Computed values

## orthorhombic Ti-Ag-Bi compound Ti6AgBi (space group Amm2)
DFT (r2SCAN) results
bulk modulus B: 106 GPa

## Y2HfP3 (space group P-3m1)
DFT (r2SCAN) results
bulk modulus B: 109 GPa

## monoclinic ruthenium rhodium boride (RuRh5B4) (space group C2/m)
DFT (r2SCAN) results
bulk modulus B: 261 GPa

## rhombohedral lanthanum scandium aluminum oxide (LaSc2AlO6) (space group R3)
SevenNet-l3i5+D3(BJ) (machine-learned potential) results
bulk modulus B: 166 GPa

## hexagonal Na-Ag-Ga compound NaAg3Ga2 (space group P6/mmm)
DFT (r2SCAN) results
bulk modulus B: 66 GPa

## Na3GaVO4 (space group P3m1)
DFT (r2SCAN) results
bulk modulus B: 80 GPa

## Mn2Ni3Pt2 (space group C2/m)
DFT (r2SCAN) results
bulk modulus B: 179 GPa

## monoclinic barium calcium iron nitride (BaCaFeN2) (space group C2/m)
DFT (r2SCAN) results
bulk modulus B: 57 GPa

## tetragonal Ti-Ru compound Ti3Ru2 (space group P4/mmm)
MACE-MPA-0 (machine-learned potential) results
bulk modulus B: 194 GPa

## tetragonal Sr-Zn compound Sr5Zn3 (space group P4/mmm)
DFT (r2SCAN) results
bulk modulus B: 21 GPa

## tetragonal nickel zinc silicide (Ni9ZnSi2) (space group P4/mmm)
DFT (r2SCAN) results
bulk modulus B: 222 GPa

## LuIn3C6N12 (space group R3)
PET-MAD-S 1.6 (machine-learned potential) results
bulk modulus B: 73 GPa

## cubic scandium niobium oxide (Sc3NbO) (space group Pm-3m)
DFT (r2SCAN) results
bulk modulus B: 106 GPa

## cubic Laves phase LaIr2
DFT (r2SCAN) results
bulk modulus B: 187 GPa

## monoclinic SnPtS2Se2 (space group C2/m)
HSE06+D3(BJ) results
bulk modulus B: 47 GPa

## tetragonal CsPb2Br5
vdW-DF-cx, Reuss's bound, as under hydrostatic pressure results
bulk modulus B: 15 GPa
expt.: bulk modulus 11.5 GPa (tetragonal layered, high-pressure diffraction)

## cubic La-Ag-Bi compound La3Ag3Bi4 (space group I-43d)
r2SCAN+rVV10 results
bulk modulus B: 66 GPa

## trigonal ZrTeSe (space group P3m1)
r2SCAN+rVV10 results
bulk modulus B: 30 GPa

## monoclinic calcium hafnium niobium nitride (Ca2HfNbN4) (space group P2/m)
DFT (r2SCAN) results
bulk modulus B: 193 GPa

## monoclinic AlSb24As7S48 (space group Cm)
r2SCAN+D4 results
bulk modulus B: 22 GPa

## tetragonal Hf-Rh-Ga compound Hf4RhGa (space group P4/mmm)
DFT (PBEsol) results
bulk modulus B: 138 GPa

## orthorhombic La-Zn-Al compound LaZnAl (space group Pnma)
DFT (r2SCAN) results
bulk modulus B: 55 GPa

## GdBiV2O8 (space group I-4m2)
r2SCAN+U results
bulk modulus B: 129 GPa

## rhombohedral BaPt(BO3)2 (space group R-3)
DFT (r2SCAN) results
bulk modulus B: 120 GPa

## hexagonal barium palladium telluride (BaPdTe) (space group P-6m2)
r2SCAN+rVV10 results
bulk modulus B: 58 GPa

## rhombohedral cesium barium iodide (Cs4BaI6) (space group R-3c)
DFT (r2SCAN) results
bulk modulus B: 9 GPa

## rhombohedral La8Sb3PTe4 (space group R-3m)
r2SCAN+rVV10 results
bulk modulus B: 60 GPa

## Sr3Mo2O7 (space group C2/c)
r2SCAN+U results
bulk modulus B: 146 GPa

## triclinic C28H12F4N4O2S2 (space group P-1)
r2SCAN+rVV10 results
bulk modulus B: 14 GPa

## trigonal Rh-Sn compound RhSn4 (space group P3_121)
DFT (r2SCAN) results
bulk modulus B: 80 GPa

## orthorhombic Ba-Ca-Pt compound BaCa2Pt (space group Cmcm)
DFT (r2SCAN) results
bulk modulus B: 22 GPa

## Mg8Sn (space group I4/mmm)
DFT (r2SCAN) results
bulk modulus B: 42 GPa